First-principles data

| crystal | space group | system | functional | result | experiment |
|---|---|---|---|---|---|
| hexagonal PdBi | P63/mmc | - | Eliashberg theory (on r2SCAN's linear response, with PBEsol's spin-orbit correction) | Sommerfeld coefficient γ in r2SCAN, with any correction for spin-orbit coupling 2.78 mJ/(mol K²); superconducting temperature by anisotropic Eliashberg theory in r2SCAN, with any correction for spin-orbit coupling 0.3 K; electron-phonon coupling λ 0.44; superconducting temperature by isotropic Eliashberg theory in r2SCAN, with any correction for spin-orbit coupling 0.3 K; London penetration depth without defects in r2SCAN, with any correction for spin-orbit coupling 39 nm; coherence length without defects in r2SCAN, with any correction for spin-orbit coupling 2932 nm | PdBi (α, P21): Sommerfeld coefficient 4 mJ/(mol K²) (single crystal) |
| C49 titanium disilicide | Cmcm | spin-orbit: if heavy | r2SCAN with the coupling to phonons | Sommerfeld coefficient γ in r2SCAN, with any correction for spin-orbit coupling 2.16 mJ/(mol K²) | TiSi2 (face-centred orthorhombic, Fddd): Sommerfeld coefficient 3.36 mJ/(mol K²) (single crystal, low-temperature heat capacity) |
| tetragonal CaGe3 | I4/mmm | - | r2SCAN with the coupling to phonons | Sommerfeld coefficient γ in r2SCAN, with any correction for spin-orbit coupling 6.49 mJ/(mol K²) | Sommerfeld coefficient 6.32 mJ/(mol K²) (from the heat capacity) |
| Ti3AlC2 | P63/mmc | - | r2SCAN with the coupling to phonons | Sommerfeld coefficient γ in r2SCAN, with any correction for spin-orbit coupling 5.16 mJ/(mol K²) | Sommerfeld coefficient 4.5 mJ/(mol K²) (MAX phase, low-temperature heat capacity) |
| AlB2-type niobium diboride | - | spin-orbit: if heavy | r2SCAN with the coupling to phonons | Sommerfeld coefficient γ in r2SCAN, with any correction for spin-orbit coupling 4.24 mJ/(mol K²) | Sommerfeld coefficient 2.361 mJ/(mol K²) |
| orthorhombic ScRuSi | Pnma | spin-orbit: if heavy | r2SCAN with the coupling to phonons | Sommerfeld coefficient γ in r2SCAN, with any correction for spin-orbit coupling 10.33 mJ/(mol K²) | Sommerfeld coefficient 12.09 mJ/(mol K²) (from 1.8 to 6 K, from the heat capacity, on a polycrystal) |
| AlB2-type vanadium diboride | P6/mmm | - | r2SCAN with the coupling to phonons | Sommerfeld coefficient γ in r2SCAN, with any correction for spin-orbit coupling 3.79 mJ/(mol K²) | Sommerfeld coefficient 4.74 mJ/(mol K²) |